With r2SCAN, we obtain for hexagonal Zr5Ge4 (space group P6_3/mcm, No. 193) a calculated E_gap of 0.00 eV.
With G₀W₀@r2SCAN, we obtain for orthorhombic Zr3SiN (space group Cmcm, No. 63) an inelastic lifetime τ of 2 eV electrons in the G0W0 approximation of 8.0 fs, a G₀W₀ IMFP for 2 eV electrons of 3.1 nm, a G₀W₀ IMFP for 5 eV electrons of 0.5 nm, a τh at 2 eV (G₀W₀) of 5.8 fs and a G0W0 hole inelastic mean free path at 2 eV of 1.5 nm.
With r2SCAN, we obtain for orthorhombic LaZr2Pb (space group Cmcm, No. 63) (lattice fixed to that of LaZr2Sn) a ⟨dNN⟩ of 3.188 Å and an average Pb-site bond length (9 nearest neighbors) of 3.283 Å.
Calculations on Ca2Co(BO3)2 (space group C2/m) with r2SCAN+U yield a largest magnetic moment from the spin density integrated over an atomic sphere of 2.63 Bohr magnetons.
With r2SCAN with HSE06 band edges, we obtain for the Va_Si defect in 4H-carborundum (2a site (0, 0, 0), most favorable growth conditions for the defect) a formation energy (EF = Eg/2) of 6.27 eV.
Calculations on BaCuInF7 (space group C2/c) with HSE06 yield an ε∞ of 2.34, a real part of the refractive index of 1.53, a birefringence Δn of 0.064, a below-bandgap Fresnel reflectance of 0.044 and an electronic polarizability volume of 10.5 Å³ per formula unit.
Calculations on tetragonal Cs2CaH2F2 (space group I4/mmm, No. 139) (P = 2 GPa) with BEEF-vdW yield a frequency of the lowest Γ-point optical mode (negative values denote imaginary frequencies) of 52.34 1/cm.
With PBEsol+DMFT at 600 K with a fixed double counting, we obtain for hexagonal Ti6Cr6SnGe5 (space group P-6, No. 174) a magnetic-ion share of the DMFT DOS at the gap edge where that share is smaller (0 if gapless or if a wide band sets the gap) of 0.00 %.
Calculations on the LaScO3/KTaO3 heterojunction grown on GdScO3(001) with a dielectric-dependent hybrid+SOC yield a valence band discontinuity ΔEv (positive if higher in LaScO3) of 0.170 eV, a calculated Eg(LaScO3) of 6.209 eV and a calculated Eg(KTaO3) of 3.798 eV.
With r2SCAN+U, we obtain for trigonal Ba3Nb2VO9 (space group P-3m1, No. 164) (T = 600 K) a phonon thermal conductivity of 3.7 W m⁻¹ K⁻¹, a lattice thermal conductivity without isotope scattering of 3.7 W m⁻¹ K⁻¹, a polycrystalline lattice thermal conductivity (100 nm grain size) of 2.8 W m⁻¹ K⁻¹, a lattice thermal diffusivity αL of 1.3 mm²/s, a CV per unit volume of 2.86 MJ/(m³ K) and an anharmonic phonon linewidth as a percentage of phonon frequency (weighted by heat capacity) of 3.9.
With r2SCAN, we obtain for monoclinic Pb3Sn2ZnTe6 (space group C2/m, No. 12) (remark: doubtful) a mh* (harmonic average over directions) of 0.107 mₑ.
With r2SCAN, we obtain for trigonal Ti3Cu4Al2 (space group P-3m1, No. 164) an incompressibility of 140 GPa.
With r2SCAN, we obtain for orthorhombic HfV3N2 (space group Amm2, No. 38) (remark: without LO-TO splitting) a highest Γ-point phonon frequency of 626 1/cm.
With r2SCAN+rVV10, we obtain for tetragonal Ca4ScSe5 (space group I4/mmm, No. 139) a light transmittance τv of a 10 nm layer of 91 %, a spectral width of the hyperbolic regime of 0.43 eV and a mean interband ε″ (800–2500 nm) of 3.9.
Calculations on monoclinic AgPb2NpO8 (space group C2/m, No. 12) with r2SCAN yield a calculated E_gap of 0.00 eV.
Calculations on Mo on In's site next to interstitial O in bixbyite In2O3 (space group Ia-3) with r2SCAN yield a metastable E(3+/2+) - E_VBM of 0.45 eV and a metastable E(2+/+) - E_VBM of 0.20 eV.
With r2SCAN+U, we obtain for PbNi(SeO3)2 (space group Pnma) an electron effective mass mn* (density of states) of 2.4 mₑ, an electron effective density of states (Nc) at 300 K of 9.2e+19 cm⁻³, an energy distance to the next-lowest conduction band with the same spin orientation of 0.14 eV, a hole effective mass mp* of 7.4 mₑ, a mh* (DOS) of 11 mₑ and a valence-band effective DOS at 300 K of 8.8e+20 cm⁻³.
Calculations on the Va_O–C_Al pair in corundum (aluminum(III) oxide) with HSE06 (remark: C_Al–v_O(+3) may not be converged; C_Al–v_O can rearrange into a lower defect) yield a binding energy (isolated defects minus complex) for (C_Al–Va_O)[3+] formed from C_Al[+] + Va_O[2+] of 0.62 eV.
Calculations on rhombohedral Li4TmY3Se8 (space group R-3m, No. 166) with r2SCAN yield an E above hull of 1 meV per atom and a mass density of 4.94 g/cm³.
Calculations on rhombohedral AgCu (space group R-3m, No. 166) with HSE06 (remark: doubtful: it includes the strain energy of another functional's geometry) yield an E_form of 0.10 eV/atom.
With HSE06, we obtain for the (101) surface of SrLa2Ta2N6 (space group I4/mmm) (ending in TaN over N, from the bulk band edges) a valence band maximum below the vacuum level of 3.83 eV.
With MACE-MPA-0 (machine-learned potential), we obtain for monoclinic Cs4Pd2Te3Se (space group C2/m, No. 12) (ordered Cm structure with 0% unlike-atom pairs) an incompressibility of 20 GPa.
With PBEsol+SOC, we obtain for cubic potassium metatantalate a calculated Eg (direct) of 2.449 eV. Experimentally, it has a smallest direct gap of 4.35 eV (single crystal, spectroscopic ellipsometry).
Calculations on hexagonal YNi2Ga3 (space group P6/mmm, No. 191) with r2SCAN yield a volume-normalised absorption cross-section of a small spherical particle in water over 400–700 nm of 17 μm²/μm³ and a volume-normalised absorption cross-section of a small spherical particle in water over 700–1350 nm of 4.5 μm²/μm³.